Computed values

Compound	Symmetry	System	Functional	Remark	Maximum zone-center phonon frequency (no LO-TO splitting) [1/cm]	expt.
Cl2 Cu1 K1	I4̄2d	+1.5% biaxial strain in the (001) plane, other dimensions held	DFT (PBEsol)	without LO-TO splitting	264	-
Cu1 Pt2 S4	P2/m	-	r2SCAN meta-GGA	without LO-TO splitting	397	-
Ba3 Se5 Ti1	I4/mcm	-	MACE-MPA-0+D3(BJ) (machine-learned potential)	without LO-TO splitting	356	-
Ag1 Cd2 Ga1 Se4	I4̄2m	-	PET-OMAD-S (machine-learned potential)	without LO-TO splitting	231	-
olivine Mg₂SiO₄	-	-	r2SCAN meta-GGA	without LO-TO splitting	986	highest zone-centre phonon = 975 cm⁻¹ (293 K, polarized Raman spectroscopy)
3R-CuFeO₂	-	-	LAK	without LO-TO splitting	662	highest zone-centre phonon = 692 cm⁻¹ (delafossite 3R rhombohedral, single crystal, 300 K, polarized micro-Raman)
CuCN2	Cmcm	-	r²SCAN+rVV10	without LO-TO splitting	2042	-
Cd2 O4 Si1	C2/m	-	HSE06 hybrid DFT	without LO-TO splitting	802	-
Cr2 Mg1 O6 Sn1	R3	-	DFT (PBEsol)	without LO-TO splitting	611	-
Mn2 S6 Zr1	P3̄m1	-	rVV10	without LO-TO splitting	359	-
Cd1 Cu1 Ga1 S3	Cm	-3% biaxial strain in the (001) plane	r2SCAN meta-GGA	without LO-TO splitting	379	-
ordered Ge₀.₃Si₀.₇	R3m	-	MACE-MPA-0 (machine-learned potential)	without LO-TO splitting	413	Ge0.3Si0.7 (alloy, Fd-3m): highest zone-centre phonon = 499 cm⁻¹ (film, Raman)
S2 Sc3 Se2	C2/m	-	MACE-MPA-0 (machine-learned potential)	without LO-TO splitting	283	-
Cs1 P1 S2 Se1	Immm	-	r²SCAN+rVV10	without LO-TO splitting	655	-
ZrRuZn2	P4/mmm	-	PET-OMat-S (machine-learned potential)	without LO-TO splitting	232	-
Ag1 Bi4 Ni1	P4/mmm	-	HSE06 hybrid DFT	without LO-TO splitting	109	-
As1 Au1 K1 Rb1	Ama2	-	r2SCAN meta-GGA	without LO-TO splitting	207	-
Co5Pd	P-3m1	-	PET-OMat-S (machine-learned potential)	without LO-TO splitting	261	-
O1 Sc1 Y3	Pm3̄m	-	HSE06 hybrid DFT	without LO-TO splitting	296	-
Sr2ZnS3	Pnma	-	r2SCAN meta-GGA	without LO-TO splitting	330	-
ordered AlP₀.₅As₀.₅	Pmc2₁	at 4 GPa	r2SCAN meta-GGA	without LO-TO splitting	454	-
O1 Sc1 Ti1	P4/nmm	-	r2SCAN meta-GGA	has imaginary modes; without LO-TO splitting	426	-
Ni1 Ru2 W1	P4/mmm	-	HSE06 hybrid DFT	without LO-TO splitting	256	-
Ca1 In1 Mg1	P4/nmm	at 3 GPa	HSE06 hybrid DFT	without LO-TO splitting	255	-